formula  space group  system  lab value  method  remark  result
FeCoIrAl  F4̄3m, #216  -  -  r2SCAN  metallic, and in good metals electrons carry most of the heat  bulk over shear modulus 2.19; longitudinal sound speed 5.68 km/s; transverse sound speed 3.03 km/s; mean sound speed 3.38 km/s; Debye temperature 432 K; minimum lattice thermal conductivity 1.2 W/(m K)
Sr₂PdPt₃Al₄  P4̄m2, #115  -  -  r2SCAN  -  states at the Fermi level per eV per atom of its element (Sr 4d) 0.43; states at the Fermi level per eV per atom of its element (Pd 4d) 0.23; states at the Fermi level per eV per atom of its element (Pt 5d) 0.26; states at the Fermi level per eV per atom of its element (Al 3p) 0.50
NH₄NaLi₂(SO₄)₂  C2, #5  -  -  r2SCAN  -  nearest neighbours (N–H) 1.02 Å; nearest neighbours (S–O) 1.47 Å; nearest neighbours (Li–O) 1.87 Å; nearest neighbours (Na–O) 2.34 Å
LaCu₂Ag  R3̄m, #166  -  -  r2SCAN  -  plasma frequency 4.50 eV; rms Fermi velocity 4.81 ×10⁵ m/s; resistivity times mean free path 13.1 ×10⁻¹⁶ Ω m²; lowest plasma frequency 2.97 eV; highest plasma frequency 5.09 eV; resistivity times mean free path along best axis 10.6 ×10⁻¹⁶ Ω m²
Ca₃MgO₄  Cmmm, #65  O vacancy (V_O), Wyckoff position 4h (0.26, 0, 0.5), at the chemical potential limit most favourable to the defect  -  r²SCAN with HSE06 band edges  further charges may be stable  formation energy with Fermi level at valence band top (charge +2) -5.30 eV; formation energy with Fermi level at valence band top (charge +1) -2.80 eV; formation energy with Fermi level at valence band top (charge 0) 1.07 eV
La₂Ru₃B₅  C2, #5  -  -  r2SCAN  -  elastic constant (C46) 2.1 GPa
W3Ti  Pm-3n  -  -  PBEsol  -  energy of formation 0.08 eV per atom
Cs₃AcF₆  P2₁/c, #14  -  -  an optimally tuned hybrid (PBE-based)  -  tuned share of exact exchange at short range 43.0 %; spread of the Wannier function that it's tuned on 1.21 Å²
Nd₅Bi₃  P6₃/mcm, #193  -  -  r²SCAN+rVV10  -  colour CIELAB (L*) 68; colour CIELAB (a*) 5; colour CIELAB (b*) -5; colour CIELAB (C*) 7
Mn₃WO₆  R3̄, #148  -  -  r²SCAN+U  -  density 6.18 g/cm³; energy above competing phases 14 meV/atom
Fr₃Lu(PO₄)₂  P3̄m1, #164  -  -  r²SCAN shifted to the HSE06 gap  -  refractive index at 589 nm (across c) 1.76; refractive index at 589 nm (along c) 1.73
Be₃CdSe₄  P4̄3m, #215  -  -  r2SCAN  -  density 4.738 g/cm³; mean distance to the nearest neighbour 2.321 Å; lattice constant a 5.424 Å; mean distance from Be to its 4 nearest neighbours 2.288 Å; mean distance from Cd to its 4 nearest neighbours 2.556 Å
alpha-quartz germanium dioxide  -  complex formed by an O vacancy and interstitial H (V_O–Hᵢ)  -  PBE0  -  transition level above valence band (+1/-1) 5.07 eV
BaCaPt₂Ga₄  Amm2, #38  -  -  r2SCAN  -  field gradient Vzz (Ba) -9.93 ×10²¹ V/m²; field gradient's asymmetry (Ba) 0.81; quadrupole coupling size (Ba) 56.6 MHz; highest NQR line (Ba) 31.2 MHz; field gradient Vzz (Ca) -3.34 ×10²¹ V/m²; field gradient's asymmetry (Ca) 0.89
AgMnZrS4  Imma  -  -  r2SCAN  -  band centre from the valence band top (filled shells, S 3p) -3.09 eV
V₂CrGa  F4̄3m, #216  -  -  r2SCAN  -  volume 14.0 Å³ per atom
La₂MgNi₂  P4/mbm, #127  -  -  r2SCAN  without LO-TO splitting  top optical phonon 213 cm⁻¹
InCrSe2  R3m  -  -  r2SCAN  -  electrons per atom (filled shells, In 5s) 1.7; band centre from the Fermi level (filled shells, In 5s) -4.01 eV; electrons per atom (filled shells, In 5p) 1.1; electrons per atom (filled shells, Cr 3d) 4.7; band centre from the Fermi level (filled shells, Cr 3d) -2.63 eV; electrons per atom (filled shells, Se 4p) 4.6
nickel monophosphide (NiP)  Cmcm, #63  -  -  r2SCAN  -  density 6.148 g/cm³; mean distance to the nearest neighbour 2.267 Å; lattice constant a 3.235 Å; lattice constant b 9.554 Å; lattice constant c 3.135 Å; mean distance from the P site to its 2 nearest neighbours 2.284 Å
GaRhTaO₆  P4₂nm, #102  -  -  r2SCAN  -  electron mass (in the ab plane) 3.8 m_e
MgBe2N2  P-3m1  (10-11) surface, 11.4 Å film  -  HSE06  -  computed smallest direct gap 3.708 eV
lithium tetrafluoroborate (LiBF₄)  Cmcm, #63  -  -  r2SCAN  without LO-TO splitting  top optical phonon 1112 cm⁻¹
Hf₄RhGa₃  Pmm2, #25  -  -  r2SCAN  -  absorption of a small sphere in water (400 to 700 nm) 18 μm²/μm³; absorption of a small sphere in water (700 to 1350 nm) 5.0 μm²/μm³
calcium orthogermanate (Ca₂GeO₄)  Fddd, #70  -  -  HSE06  -  computed least direct gap 5.47 eV; computed band gap with spin-orbit coupling 5.40 eV
TiPdGe  Pnma, #62  under an applied pressure of 10 GPa  TiPdGe (Pnma): a = 6.371, b = 3.857, c = 7.537 Å (X-ray diffraction, on the paper's own axes)  r2SCAN  -  lattice constant a 6.259 Å; lattice constant b 3.781 Å; lattice constant c 7.447 Å; density 8.554 g/cm³; mean distance to the nearest neighbour 2.480 Å; shortest distance from Ge to its first shell of neighbours 2.418 Å
SrGaBi₂  P4/mmm, #123  -  -  LDA  -  energy of formation -0.46 eV per atom
CsKS  P4₂/mmc, #131  -  -  PBEsol+D3(BJ)  -  lowest optical phonon at the zone centre (negative if imaginary) 56.74 cm⁻¹
MgCo₄Zn₈  I4/mmm, #139  -  -  r2SCAN  -  field gradient Vzz (Mg) 0.99 ×10²¹ V/m²; field gradient's asymmetry (Mg) 0.00; quadrupole coupling size (Mg) 4.75 MHz; highest NQR line (Mg) 1.43 MHz; field gradient Vzz (Co) 2.68 ×10²¹ V/m²; field gradient's asymmetry (Co) 0.01
MgVO₂  C2/m, #12  -  -  PBEsol+DMFT  -  largest lasting moment of a d shell in the paramagnet 2.884 μB; largest instantaneous moment of a d shell 2.963 μB
zinc-blende BeS  F-43m  +0.75% biaxial strain in the (111) plane  unstrained BeS (F-43m): band gap = 5.5 eV  WC  -  computed band gap 2.89 eV
Mn3Ge  Pm-3m  spins parallel  Mn3Ge (hexagonal, P63/mmc): ordered moment = 2 μB (for Mn, neutron diffraction)  r²SCAN+SOC  -  density of states within about 0.2 eV of the Fermi level 0.878 states/eV per atom; largest spin moment on one atom 2.400 μB; largest orbital moment on one atom, in size 0.010 μB
Sr2IrPtIn4  Amm2  -  -  r2SCAN  -  colour CIELAB (L*) 74; colour CIELAB (a*) 5; colour CIELAB (b*) -1; colour CIELAB (C*) 5